Crystal, Symmetry, Case, measured, Theory, Remark, Calculated band gap [eV]
gallium antimonide-I, -, -, "band gap 0.72 eV (sphalerite, at Γ)", PW91, doubtful: so small a gap may close between the k-points, 0.07
GeH₄N₂, C2/c, -, -, HSE06, -, 1.73
Al₃P₂Sb, I-4m2, (001) plane strained biaxially by -0.8%, -, GLLB-SC, -, 1.65
ZnAl2Te4, Cmc21, -, -, r2SCAN, -, 1.97
BrClHg, Cmc2₁, -, -, HSE06, -, 3.70
zinc-blende gallium(III) phosphide, -, (001) plane strained biaxially by +1.6%, unstrained GaP (F-43m): band gap 2.35 eV, GW (G0W0@LDA), -, 1.99
rock-salt RbH, Fm-3m, -, "band gap 4.91 eV (powder, optical transmission)", LDA, -, 2.14
CdSe₂Zn, P3m1, cell parameters taken from MgZnSe₂, "unstrained CdSe2Zn (alloy, F-43m): band gap 2.1 eV (experimental value quoted from Adachi's 2009 compilation)", LDA, -, 0.73
AlN, Fm-3m, -, "AlN (hexagonal): band gap 6.2 eV (300 K, direct)", HSE06, -, 6.08
2H-silicon carbide, P6₃mc, "[0001], [11-20] shear strain component = +1.5%", "unstrained SiC (2H, P63mc): band gap 3.2 eV", GW (G0W0@PBE), -, 3.10
stannite Cu2HgGeTe4, I-42m, -, -, HSE06, -, 0.37
zinc-blende BP, F-43m, +2.4% uniaxial strain along [111], "unstrained BP (adamantine, F-43m): band gap 2.0 eV (300 K)", PBE0, -, 2.75
AsSbSeTe₂, P2₁/m, -, -, r²SCAN0, -, 0.00
C₂SiSn, P-4m2, -, -, HSE06@PBE, -, 1.90
tribarium silicate, I4/mcm, -, -, GW (G0W0@r²SCAN), -, 5.73
alpha-mercury(II) iodide, P4₂/nmc, -, band gap 2.13 eV, r²SCAN+D3(BJ), -, 1.51
SrZnSi, P63/mmc, -, -, PBEsol, -, 0.00
AlN₂Sc, R-3m, (0001) plane strained biaxially by -1.6%, -, PBE, -, 0.74
LiYSe2, Cm, -, -, r2SCAN, -, 1.23
CuAu-ordered GaAlAs2, P-4m2, -3.6% uniaxial strain along [001], -, GW (G0W0@PBE), -, 1.64
lead metatantalate, P-31m, -, -, HSE06, -, 4.00
Cu₂LiS₄V, P-42m, -, -, BLYP, -, 0.85
Ge₂O₈SiSn, Cmm2, -, -, HSEsol, -, 3.62
Fr2ThI4Br2, I4/mmm, -, -, r²SCAN+rVV10, -, 3.46